Computed values

Experiment gives Cu2MgSiSe4 (Pmn21) a volume of 21.98 Å³/atom (293 K, diffraction). We ran r²SCANh on wurtzite-stannite Cu2MgSiSe4 and found that its volume is 22.0 Å³/atom.
We ran r²SCAN+U on CaNiGe2O6 [P2_1/c] and found that its volume is 11.6 Å³/atom.
We ran r2SCAN on Fe7Ni2 [Fmmm] and found that its volume is 11.6 Å³/atom.
When MgAu4Zn2Ga [R-3m] is calculated with r2SCAN, the volume is 16.3 Å³/atom.
When Zn2SnSiAs4 [I-42m] is calculated with LDA, the volume is 22.5 Å³/atom.
We ran r²SCAN+rVV10 on K2TeSe3 [P21/c] and found that its volume is 34.5 Å³/atom.
In the lab, Ba4In6O13 (Iba2) shows a volume of 15.51 Å³/atom (diffraction). We ran PBEsol on Ba4In6O13 [Iba2] and found that its volume is 15.6 Å³/atom.
We ran r2SCAN on Sc4Rh2CuAu [R-3m] and found that its volume is 17.4 Å³/atom.